Calculated properties

When HgIn₂Se₄ (space group #82) is calculated with r²SCAN+rVV10, the theoretical Eg^dir is 1.00 eV and the theoretical E_gap with SO coupling is 0.88 eV. In the lab, it shows a band gap of 1.58 eV (experimental column of Table 2). We ran HSE06 on Cr₂SiO₅ (space group #2) and found that its theoretical Eg^dir is 4.44 eV. We ran HSE06 on HgNpSnI6 (space group P312) and found that its theoretical Eg^dir is 0.50 eV. When C14H20AuNS (space group P-1) is calculated with r²SCAN+rVV10, the theoretical Eg^dir is 2.84 eV and the theoretical E_gap with SO coupling is 2.69 eV. When Na₂LiInBr₄ (space group #63) is calculated with HSE06, the theoretical Eg^dir is 4.26 eV and the theoretical E_gap with SO coupling is 4.17 eV. We ran HSE06 on Tl₃Br₇F (space group #8) and found that its theoretical Eg^dir is 1.40 eV. We ran HSE06 on Sb₂TeSe₂ (space group #62) and found that its theoretical Eg^dir is 0.51 eV, its theoretical E_gap with SO coupling is 0.34 eV and its theoretical direct gap Eg,dir with spin-orbit coupling included is 0.45 eV. When C₁₅H₁₂ClN₃O₄ (space group #9) is calculated with HSE06, the theoretical Eg^dir is 2.89 eV and the theoretical E_gap with SO coupling is 2.87 eV. We ran GW (G0W0@r²SCAN) on TlDySe2 (space group R-3m) (remark: 4f levels left out) and found that its theoretical Eg^dir is 3.19 eV, its spectral weight of the quasiparticle peak at the VBM is 0.79, its renormalisation factor Z at the conduction-band minimum is 0.81, its theoretical E_gap with SO coupling is 2.22 eV and its theoretical direct gap Eg,dir with spin-orbit coupling included is 3.02 eV. When CsZnPO₄ (space group #14) is calculated with HSE06, the theoretical Eg^dir is 5.98 eV and the theoretical E_gap with SO coupling is 5.98 eV. We ran HSE06 on BaMn₂O₄ (space group #88) and found that its theoretical Eg^dir is 3.72 eV. When fresnoite (Ba₂TiSi₂O₈) is calculated with HSE06, the theoretical Eg^dir is 5.93 eV and the theoretical E_gap with SO coupling is 5.85 eV.